Task: estimate the r²SCAN result for a (130)-oriented Ca4N2S surface [Cmcm, orthorhombic] (top layer CaS, then 2 Ca).
Answer: outward displacement of the outermost Ca atoms relative to the slab centre 0.14 Å and outward displacement of the outermost S atoms relative to the slab centre 0.07 Å

Task: estimate the r2SCAN+rVV10 result for a (0001)-oriented ZrP2O6F2 surface [P-3m1, trigonal] (top layer F, then P).
Answer: surface energy 0.15 J/m2

Q: What does r2SCAN+rVV10 give for MgCd2As2 [I41/acd, tetragonal] (temperature: 300)?
A: The lattice thermal conductivity along [001] at 300 K obtained by solving the BTE with r2SCAN force constants is 0.82 W m⁻¹ K⁻¹.

Task: estimate the HSE06 result for CaSiOSe2 [P212121].
Answer: average volume per atom 22.5 Å³ per atom

Q: What does a hydrogen-like model (on r2SCAN's band mass) give for interstitial lithium (Li_i) in 3C-SiC [F-43m, cubic] (remark: a hydrogen-like estimate)?
A: The donor level below the CBM (DD-RSH-CAM) is 0.04 eV and the DD-RSH-CAM energy separation between the deepest defect level and the nearer of the VBM and CBM is 0.04 eV.

Q: What does PBEsol give for Ag3Al [Pm-3m]?
A: The average volume per atom is 16.2 Å³ per atom.

Q: What does r2SCAN+rVV10 give for CaPo [Fm-3m, cubic] (at 300 K)?
A: The phonon frequency at which cumulative κ_lat reaches 50% of the total is 45 cm^-1 and the phonon frequency at which cumulative κ_lat reaches 90% of the total is 67 cm^-1.

Q: What does r2SCAN+rVV10 with HSE06 band edges give for the 2D heterostructure ZrNCl/MoS2?
A: The conduction band offset (ZrNCl relative to MoS2) is -0.360 eV.

Task: estimate the r²SCAN result for Mg5Nb3N8 [R-3m].
Answer: abs. cross section per particle volume (small sphere in water, 400–700 nm) 6.1 μm²/μm³ and abs. cross section per particle volume (small sphere in water, 700–1350 nm) 8.4 μm²/μm³

Q: What does r2SCAN+D3(BJ) give for SiP [C2/m] (+3% uniaxial strain along [010], other dimensions held)?
A: The average nearest-neighbor distance is 2.268 Å, the shortest bond length from P to its first coordination sphere is 2.256 Å and the d_max from P to its first coordination shell is 2.299 Å.

Q: What does PBEsol give for Ti substituting for Nb (site 3 of 3) in CaNb3O8 [P1] (1 in 9) (remark: doubtful: it relaxed to a cell whose proportions differ from the given one's by over 8%)?
A: The DOS within ~0.4 eV of E_F is 0.258 states/eV per atom, the spin polarization around the Fermi energy is 11.13 %, the total spin magnetic moment of the cell is 0.729 Bohr magnetons and the maximum local spin moment is 0.094 Bohr magnetons.

Task: estimate the r²SCAN result for CdPaTaO6 [P-31c, trigonal].
Answer: r2SCAN band gap before spin-orbit correction 3.66 eV

Task: estimate the LDA result for LiScSSe [P3m1].
Answer: m_e* 0.97 mₑ

Task: estimate the r2SCAN+rVV10 shifted to the HSE06 gap result for CdIn2NpCl8 [P2/m].
Answer: long-wavelength index of refraction 2.04, high-frequency relative permittivity 4.18, refractive index at a wavelength of 589 nm 2.18, optical anisotropy Δn in the long-wavelength limit 0.206, birefringence at 589 nm 0.348 and threshold energy for direct absorption of 1 per micrometer 1.79 eV

Q: What does r2SCAN+rVV10 give for Ba3CaPd2 [C2/m, monoclinic]?
A: The Ca-site V_zz is 1.18 ×10²¹ V/m², the Ca quadrupolar asymmetry parameter η_Q is 0.07, the size of the Ca NMR quadrupolar coupling C_Q is 1.16 MHz and the highest zero-field quadrupole resonance frequency of the Ca nuclei is 0.249 MHz.

In the lab, FeCrO3 (alloy, R-3c) shows a band gap of 1.67 eV (diffuse reflectance at room temperature).
Task: estimate the r2SCAN+U result for FeCrO3 [R-3].
Answer: calculated smallest direct band-gap energy E_g,dir 1.76 eV

Task: estimate the r2SCAN+rVV10 result for KMnTe2 [I-4m2, tetragonal].
Answer: enthalpy of formation -0.72 eV per atom

Q: What does HSE06 give for Cm2O2(CO3) [Cmcm, orthorhombic]?
A: The calculated bandgap is 5.15 eV.

Task: estimate the r2SCAN with spin–orbit coupling result for K2ZrGe2O7 [C2/c, monoclinic].
Answer: energy separation of the spin-split valence bands 0.00 meV, valence-band spin-splitting constant 0.00 eV Å, conduction band spin-splitting energy 0.00 meV and conduction-band spin-splitting coefficient α 0.00 eV Å

Task: estimate the r²SCAN result for ZnAl2Te3Se [P1, triclinic] (remark: signs depend on the cell's orientation).
Answer: SHG coefficient d16 -2.11 pm/V, SHG coefficient d13 2.03 pm/V, SHG coefficient d33 1.91 pm/V and SHG coefficient d11 1.76 pm/V

Q: What does PBEsol give for CrCu4 [P-1] (remark: not the ground state)?
A: The enthalpy of formation is 0.20 eV per atom.

Task: estimate the r²SCAN result for CaPdSi [P21/c].
Answer: calculated bandgap 0.00 eV

Task: estimate the r²SCAN result for AgSc(CO3)2 [C2/c, monoclinic].
Answer: mean atoms-in-molecules (AIM) basin volume for Ag 19.7 Å3, mean atoms-in-molecules (AIM) basin volume for Sc 8.3 Å3, mean atoms-in-molecules (AIM) basin volume for C 2.8 Å3 and mean atoms-in-molecules (AIM) basin volume for O 12.8 Å3

Task: estimate the r²SCAN result for Mg4TiN4 [P-1, triclinic].
Answer: K_0 132 GPa